BaBe(PO4)F (Cc) by GW (G0W0@r2SCAN) → calculated least direct gap 9.92 eV, quasiparticle weight at valence top 0.81, quasiparticle weight at conduction bottom 0.87, calculated band gap with spin-orbit coupling 9.68 eV, calculated least direct gap with spin-orbit coupling 9.92 eV
Cs2CuVCl6 (P-3m1) by r2SCAN+U+rVV10 → Curie Weiss temperature 20 K
CaNi4Si4 (I4/m) by r2SCAN → unscreened plasma energy of free electrons 2.87 eV, least unscreened plasma energy over polarisations 2.61 eV, lowest plasmon 0.77 eV, width of clear window above plasmon 0.00 eV, sunlight absorbed by an opaque piece 52 %, daylight through a 10 nm film 17 %
CaTl3 (Pm-3m, cubic) by r2SCAN → volume 28.1 Å³/atom [experimental value: volume 27.54 Å³/atom (diffraction)]
CsRbAl2As2O7 (Imm2, orthorhombic) by r2SCAN → electron density of states mass 1.9 m_e, effective density of conduction states at 300 K 6.7e+19 per cm³, distance to the next conduction band 0.93 eV, hole mass 3.4 m_e, hole density of states mass 8.0 m_e, effective density of valence states at 300 K 5.7e+20 per cm³
EuAg2SiSe4 (I222, orthorhombic) by r2SCAN+rVV10 → electron effective mass 0.23 m_e
NiPtGe2 (Pmn21, orthorhombic) by r2SCAN → states at Fermi level with spin-orbit coupling 0.30 per eV per atom
HgZn5S4Te2 (Cm) by Stillinger-Weber (force field) (remark: without LO-TO splitting) → highest zone-center phonon 432 cm-1
NiMnTi2O6 (R3, rhombohedral) by r2SCAN+U → shear modulus 78 GPa, Young's modulus 205 GPa
Cs2PdS2(010) surface (Immm, orthorhombic), 18.4 Å thick film by mTASK → calculated smallest direct gap 1.481 eV
MgGa2SiAs4 (Aem2) by HSE06 → density 4.409 g/cm³, mean distance to the nearest neighbour 2.406 Å, lattice constant a 8.029 Å, lattice constant b 7.986 Å, lattice constant c 11.55 Å
ZrMoW4 (F-43m, cubic) by r2SCAN → resistivity at 300 K 82.0 μΩ cm
Ni2CoSe4 (P-1, triclinic) by r2SCAN → plasma frequency 2.13 eV, rms Fermi velocity 2.78 ×10⁵ m/s, resistivity times mean free path 32.8 ×10⁻¹⁶ Ω m², lowest plasma frequency 1.64 eV, highest plasma frequency 2.47 eV, resistivity times mean free path along best axis 26.1 ×10⁻¹⁶ Ω m²
SrPrCuTe3 (Cmcm, orthorhombic) by r2SCAN+rVV10 shifted to the HSE06 gap → refractive index at long wavelengths 2.88, electronic permittivity 8.29, refractive index at 589 nm 3.33, birefringence at long wavelengths 0.085, birefringence at 589 nm 0.185, onset of direct absorption at 1 per μm 1.62 eV
HfZrNbAu (P4mm) by r2SCAN → quadrupole coupling size (Zr) 15.3 MHz, highest NQR line (Zr) 4.59 MHz, field gradient Vzz (Nb) 10.5 ×10²¹ V/m², field gradient's asymmetry (Nb) 0.00, quadrupole coupling size (Nb) 80.9 MHz, highest NQR line (Nb) 13.5 MHz
Y3Au4Zn2 (Amm2, orthorhombic) by r2SCAN → density 10.51 g/cm³, energy above competing phases 9 meV/atom, cohesive energy 4.02 eV/atom, states at Fermi level 0.58 per eV per atom
Ca2Pt4Ge3As (P-4m2, tetragonal) by r2SCAN → resistivity times mean free path along worst axis 63.8 ×10⁻¹⁶ Ω m²
triplite-type Co2(PO4)F by r2SCAN+U → distance to the next valence band of its spin 0.01 eV
Ca10Sn6F (I-42m) by r2SCAN → field gradient Vzz (F) 0.81 ×10²¹ V/m², field gradient's asymmetry (F) 0.00
ordered Rb1.5Li0.5PaS3 (C2/m, monoclinic) by r2SCAN+rVV10 → energy above hull 15 meV/atom, cohesive energy 4.78 eV/atom, density 4.59 g/cm³, formation energy with spin-orbit coupling -1.756 eV/atom
Zr9Pt11 (I4/m, tetragonal) by r2SCAN → plasma frequency 2.48 eV, rms Fermi velocity 2.78 ×10⁵ m/s, resistivity times mean free path 23.5 ×10⁻¹⁶ Ω m², lowest plasma frequency 2.33 eV, highest plasma frequency 2.74 eV, resistivity times mean free path along best axis 19.6 ×10⁻¹⁶ Ω m²
Mo0.5Nb0.5Se2 (R3m), random alloy by r2SCAN+rVV10 → volume 21.3 Å³/atom
Sc2Ni2Sn (Immm, orthorhombic) by r2SCAN → lowest optical phonon at the zone centre (negative if imaginary) 92.66 cm⁻¹
ScPtP (P21/m, monoclinic) by r2SCAN → states at the Fermi level 0.19 per eV per atom
TlTaS3(101) surface (Pnma, orthorhombic), terminated by Tl (out of TlS2) over S, Tl, 2 S (out of TlS2) and Ta, from the bulk band edges by HSE06 → surface ionization energy 4.82 eV
SbAsN6 (R3, rhombohedral), +1% uniaxial strain parallel to [11-20] by PBEsol → energy relative to the unstrained cell 0.280 meV/atom, uniaxial stress, positive in tension 0.768 GPa
ordered YGa1.5Al0.5 (Cm, monoclinic) by r2SCAN → absorption of a small sphere in water (400 to 700 nm) 11 μm²/μm³, absorption of a small sphere in water (700 to 1350 nm) 5.7 μm²/μm³
lithium tetrafluoroaurate (LiAuF4) (C2/c, monoclinic) by r2SCAN → shear modulus 17.0 GPa, Young's modulus 43.2 GPa, Poisson ratio 0.27, density 6.05 g/cm³, hydrostatic bulk modulus 26.3 GPa, universal anisotropy index 2.1
BaSb2O6 (P-31m) by r2SCAN → mean on site force constant (Ba) 83 N/m, mean on site force constant (Sb) 597 N/m, mean on site force constant (O) 229 N/m
iron(III) antimonate (FeSbO4) (I41md, tetragonal) by r2SCAN+U+rVV10 → calculated least direct gap 2.04 eV
Mg2ZrO4 (C2/m, monoclinic), conduction-band electrons by r2SCAN + spin-orbit coupling → Seebeck coefficient at 900 K (doping 1e+18 per cm³) -693 μV/K, Seebeck coefficient at 900 K (doping 1e+19 per cm³) -496 μV/K, Seebeck coefficient at 900 K (doping 1e+20 per cm³) -303 μV/K, Seebeck coefficient at 900 K (doping 1e+21 per cm³) -142 μV/K
TlMgIO6 (P312, trigonal) by r2SCAN → volume 12.1 Å³/atom